First-principles data

## cubic aluminum (Al) (space group Fm-3m, #225)
HSE results
elastic stiffness constant C44: 32.2 GPa
elastic stiffness constant C66: 32.2 GPa
measured: C44 28 GPa (fcc, single crystal, 300 K, literature measurements)

## cubic ZrCo4Cu (space group F-43m, #216)
GGA-PBEsol results
elastic stiffness constant C44: 78.26 GPa
highest spin magnetic moment among all atomic sites: 1.156 Bohr magnetons
Hill-averaged Poisson ratio: 0.332
polycrystalline longitudinal sound velocity: 5.635 km/s
polycrystalline transverse sound velocity: 2.827 km/s
elastic Debye temperature θ_D: 409.9 K

## Mg2AgGaSe4 (space group I-42m)
r²SCAN results
elastic stiffness constant C44: 24.64 GPa
Hill-averaged Poisson ratio: 0.349
polycrystalline longitudinal sound velocity: 4.170 km/s
polycrystalline transverse sound velocity: 2.007 km/s
elastic Debye temperature θ_D: 228.0 K

## Lu2ScInO (space group P4/mmm)
MACE-MPA-0 (machine-learned potential) results
elastic stiffness constant C44: 73.05 GPa
Hill-averaged Poisson ratio: 0.220
polycrystalline longitudinal sound velocity: 4.302 km/s
polycrystalline transverse sound velocity: 2.579 km/s
elastic Debye temperature θ_D: 312.7 K

## rhombohedral ordered In0.8Al0.2As0.8Sb0.2 (space group R3m, #160)
PET-OMat-S (machine-learned potential) results
elastic stiffness constant C44: 21.31 GPa
Hill-averaged Poisson ratio: 0.283
theoretical Vickers hardness (H_v, empirical model): 3.590 GPa
polycrystalline longitudinal sound velocity: 3.930 km/s
polycrystalline transverse sound velocity: 2.163 km/s
elastic Debye temperature θ_D: 231.9 K

## Rh2CoAl3 (space group P4/mmm)
PET-OMat-S (machine-learned potential) results
elastic stiffness constant C44: 113.9 GPa
Hill-averaged Poisson ratio: 0.271
polycrystalline longitudinal sound velocity: 6.516 km/s
polycrystalline transverse sound velocity: 3.651 km/s
elastic Debye temperature θ_D: 515.8 K

## trigonal In4GaYN6 (space group P3, #143)
SevenNet-l3i5+D3(BJ) (machine-learned potential) results
elastic stiffness constant C44: 46.54 GPa
Hill-averaged Poisson ratio: 0.342
polycrystalline longitudinal sound velocity: 5.566 km/s
polycrystalline transverse sound velocity: 2.728 km/s
elastic Debye temperature θ_D: 367.6 K

## hexagonal Pt2Zn4AlSi (space group P-6m2, #187)
PET-OMAD-S (machine-learned potential) results
elastic stiffness constant C44: 30.38 GPa
Hill-averaged Poisson ratio: 0.343
polycrystalline longitudinal sound velocity: 4.474 km/s
polycrystalline transverse sound velocity: 2.187 km/s
elastic Debye temperature θ_D: 296.0 K

## NbCr4Al3 (space group P4/mmm)
MACE-MPA-0 (machine-learned potential) results
elastic stiffness constant C44: 84.97 GPa
Hill-averaged Poisson ratio: 0.254
polycrystalline longitudinal sound velocity: 6.510 km/s
polycrystalline transverse sound velocity: 3.737 km/s
elastic Debye temperature θ_D: 506.6 K

## trigonal ordered Cd0.5Zn0.5S0.875Se0.125 (space group P3m1, #156)
PET-OMat-S (machine-learned potential) results
elastic stiffness constant C44: 18.83 GPa
Hill-averaged Poisson ratio: 0.327
polycrystalline longitudinal sound velocity: 4.396 km/s
polycrystalline transverse sound velocity: 2.227 km/s
elastic Debye temperature θ_D: 259.5 K

## rhombohedral Zr3Mg2 (space group R-3m, #166)
EAM (force field) results
elastic stiffness constant C44: 23.93 GPa
Hill-averaged Poisson ratio: 0.410
polycrystalline longitudinal sound velocity: 5.601 km/s
polycrystalline transverse sound velocity: 2.185 km/s
elastic Debye temperature θ_D: 263.3 K

## trigonal RbMgCrI6 (space group P312, #149)
PET-OMat-S (machine-learned potential) results
elastic stiffness constant C44: 4.62 GPa
Hill-averaged Poisson ratio: 0.285
polycrystalline longitudinal sound velocity: 2.179 km/s
polycrystalline transverse sound velocity: 1.194 km/s
elastic Debye temperature θ_D: 112.6 K

## LiTaOsPb (space group F-43m)
WC results
elastic stiffness constant C44: 81.76 GPa
Hill-averaged Poisson ratio: 0.337
polycrystalline longitudinal sound velocity: 4.145 km/s
polycrystalline transverse sound velocity: 2.058 km/s
elastic Debye temperature θ_D: 271.1 K

## trigonal Cd5HgS5Te (space group P3m1, #156)
r²SCAN results
elastic stiffness constant C44: 12.90 GPa
Hill-averaged Poisson ratio: 0.374
polycrystalline longitudinal sound velocity: 3.757 km/s
polycrystalline transverse sound velocity: 1.683 km/s
elastic Debye temperature θ_D: 188.5 K

## KNa2Au3Sb2 (space group R-3m)
PET-OMAD-S (machine-learned potential) results
elastic stiffness constant C44: 18.31 GPa
max. Γ phonon freq. (computed cell): 198.9 cm^-1
Hill-averaged Poisson ratio: 0.291
polycrystalline longitudinal sound velocity: 2.562 km/s
polycrystalline transverse sound velocity: 1.391 km/s
elastic Debye temperature θ_D: 156.8 K

## Pb3Si3N8 (space group P-6)
GGA-PBEsol results
elastic stiffness constant C44: 38.74 GPa
Hill-averaged Poisson ratio: 0.282
polycrystalline longitudinal sound velocity: 4.877 km/s
polycrystalline transverse sound velocity: 2.689 km/s
elastic Debye temperature θ_D: 372.7 K

## B1 hafnium nitride
DFT-LDA results
elastic stiffness constant C44: 128.0 GPa
Hill-averaged Poisson ratio: 0.259
polycrystalline longitudinal sound velocity: 6.177 km/s
polycrystalline transverse sound velocity: 3.523 km/s
elastic Debye temperature θ_D: 521.7 K
measured: C44 150 GPa (rock salt), Poisson's ratio 0.25 (cubic), Debye temperature 291 K (NaCl type, 298 K, diffraction, X-ray Debye-Waller factors)

## rhombohedral LaLuAsBi (space group R3m, #160)
MACE-MPA-0 (machine-learned potential) results
elastic stiffness constant C44: 49.08 GPa
Hill-averaged Poisson ratio: 0.263
polycrystalline longitudinal sound velocity: 3.554 km/s
polycrystalline transverse sound velocity: 2.016 km/s
elastic Debye temperature θ_D: 215.8 K

## tetragonal Na6GeSO8 (space group I4_1/amd, #141)
MACE-MPA-0 (machine-learned potential) results
elastic stiffness constant C44: 22.20 GPa
Hill-averaged Poisson ratio: 0.308
polycrystalline longitudinal sound velocity: 5.258 km/s
polycrystalline transverse sound velocity: 2.770 km/s
elastic Debye temperature θ_D: 371.1 K

## cubic NaLaRuH6 (space group F-43m, #216)
GGA-PBEsol results
elastic stiffness constant C44: 34.45 GPa
Hill-averaged Poisson ratio: 0.259
polycrystalline longitudinal sound velocity: 4.832 km/s
polycrystalline transverse sound velocity: 2.755 km/s
elastic Debye temperature θ_D: 417.0 K

## Hg3Mg5S7Se (space group P3m1)
PET-MAD-S 1.6 (machine-learned potential) results
elastic stiffness constant C44: 15.80 GPa
Hill-averaged Poisson ratio: 0.359
polycrystalline longitudinal sound velocity: 4.222 km/s
polycrystalline transverse sound velocity: 1.979 km/s
elastic Debye temperature θ_D: 228.6 K

## ScAl6GaN8 (space group P3m1)
PET-MAD-S 1.6 (machine-learned potential) results
elastic stiffness constant C44: 67.31 GPa
Hill-averaged Poisson ratio: 0.284
polycrystalline longitudinal sound velocity: 9.238 km/s
polycrystalline transverse sound velocity: 5.073 km/s
elastic Debye temperature θ_D: 756.8 K

## L12 Ni3Sn (space group Pm-3m)
GGA-PBEsol results
elastic stiffness constant C44: 109.8 GPa
Hill-averaged Poisson ratio: 0.298
polycrystalline longitudinal sound velocity: 5.590 km/s
polycrystalline transverse sound velocity: 3.000 km/s
elastic Debye temperature θ_D: 430.5 K

## tetragonal WNi3Zn2 (space group P4/mmm, #123)
MACE-MPA-0 (machine-learned potential) results
elastic stiffness constant C44: 111.4 GPa
Hill-averaged Poisson ratio: 0.320
polycrystalline longitudinal sound velocity: 4.952 km/s
polycrystalline transverse sound velocity: 2.550 km/s
elastic Debye temperature θ_D: 366.5 K